Calculated properties

With PBEsol, we obtain for YAg2 (I4/mmm, no. 139) (remark: without LO-TO splitting) a highest-frequency Γ mode without LO–TO splitting of 176 1/cm. With PBEsol, we obtain for ZnO (F-43m) (at 4 GPa) (remark: without LO-TO splitting) a highest-frequency Γ mode without LO–TO splitting of 407 1/cm. In experiments on ZnO (P63mc), the highest zone-centre phonon is 552 cm⁻¹ (the silent B1 mode, at 10 K, by inelastic neutron scattering, on a single crystal). Calculations on NbP2 (niobium diphosphide) (C2/m, no. 12) with PET-OMAD-S (machine-learned potential) (remark: without LO-TO splitting) yield a highest-frequency Γ mode without LO–TO splitting of 396 1/cm. With PET-OMat-S (machine-learned potential), we obtain for AlZrC2 (R-3m, no. 166) (remark: without LO-TO splitting) a highest-frequency Γ mode without LO–TO splitting of 583 1/cm. With PBE, we obtain for W2Mo (I4/mmm, no. 139) (remark: without LO-TO splitting) a highest-frequency Γ mode without LO–TO splitting of 243 1/cm. With PBEsol, we obtain for epsilon-FeSi (P213) (at 12 GPa) (remark: without LO-TO splitting) a highest-frequency Γ mode without LO–TO splitting of 515 1/cm. Measurements on FeSi (cubic B20, P213) at ambient pressure find a highest zone-centre phonon of 436 cm⁻¹ (Raman scattering). With PBEsol, we obtain for hexagonal InGaO3 (P63/mmc, no. 194) (remark: without LO-TO splitting) a highest-frequency Γ mode without LO–TO splitting of 648 1/cm. With PBEsol, we obtain for Cs3Bi (caesium bismuthide) (Fm-3m, no. 225) (remark: without LO-TO splitting) a highest-frequency Γ mode without LO–TO splitting of 63 1/cm. Calculations on K4BaV2S8 (Ibam, no. 72) with r2SCAN+rVV10 (remark: without LO-TO splitting) yield a highest-frequency Γ mode without LO–TO splitting of 520 1/cm. With SevenNet-l3i5 (machine-learned potential), we obtain for TiTaCo6 (P-6m2) (remark: without LO-TO splitting) a highest-frequency Γ mode without LO–TO splitting of 274 1/cm. Calculations on TaTiWC3 (I4mm, no. 107) with PET-OMAD-S (machine-learned potential) (remark: without LO-TO splitting) yield a highest-frequency Γ mode without LO–TO splitting of 716 1/cm. Calculations on C (Fd-3m) (+0.8% uniaxial strain along [001]) with PET-OMAD-S (machine-learned potential) (remark: without LO-TO splitting) yield a highest-frequency Γ mode without LO–TO splitting of 1271 1/cm. When unstrained C (diamond, Fd-3m) is measured, the highest zone-centre phonon is 1332 cm⁻¹ (single crystal, Raman). Calculations on NaAlSi (P4/nmm, no. 129) (at 2 GPa) with PBEsol (remark: without LO-TO splitting) yield a highest-frequency Γ mode without LO–TO splitting of 413 1/cm. With r2SCAN, we obtain for HfZrCAs (P4/mmm) (remark: without LO-TO splitting) a highest-frequency Γ mode without LO–TO splitting of 376 1/cm. With PET-OMAD-S (machine-learned potential), we obtain for antiperovskite Ni3InN (remark: without LO-TO splitting) a highest-frequency Γ mode without LO–TO splitting of 532 1/cm. Calculations on HfNiGe (F-43m, no. 216) with LDA (remark: without LO-TO splitting) yield a highest-frequency Γ mode without LO–TO splitting of 255 1/cm. With r2SCAN+D3(BJ), we obtain for rock-salt silver(I) bromide (remark: without LO-TO splitting) a highest-frequency Γ mode without LO–TO splitting of 92 1/cm. Experimentally, it has a highest zone-centre phonon of 79 cm⁻¹ (290 K, far-infrared reflection). With r2SCAN+rVV10, we obtain for Be(N3)Cl (P2/c, no. 13) (remark: without LO-TO splitting) a highest-frequency Γ mode without LO–TO splitting of 2423 1/cm. With PET-OMAD-S (machine-learned potential), we obtain for fluorite calcium difluoride (at 8 GPa) (remark: without LO-TO splitting) a highest-frequency Γ mode without LO–TO splitting of 360 1/cm. Experimentally, CaF2 (fluorite, Fm-3m) at ambient pressure has a highest zone-centre phonon of 320 cm⁻¹ (Raman spectroscopy). Calculations on AlBPSb (P3m1) with PET-MAD-S 1.6 (machine-learned potential) (remark: without LO-TO splitting) yield a highest-frequency Γ mode without LO–TO splitting of 657 1/cm. With r2SCAN, we obtain for RbNaTa2O6 (Pmm2, no. 25) (remark: without LO-TO splitting) a highest-frequency Γ mode without LO–TO splitting of 897 1/cm. Calculations on Si2GeSn (Pmm2, no. 25) (+2.25% biaxial strain in the (001) plane, other dimensions held) with rev-vdW-DF2 (remark: without LO-TO splitting) yield a highest-frequency Γ mode without LO–TO splitting of 397 1/cm. With r2SCAN, we obtain for PbBOF3 (P21) (remark: without LO-TO splitting) a highest-frequency Γ mode without LO–TO splitting of 1176 1/cm. Calculations on CdAl2SiAs4 (I-42m) with r2SCAN+rVV10 (remark: without LO-TO splitting) yield a highest-frequency Γ mode without LO–TO splitting of 404 1/cm.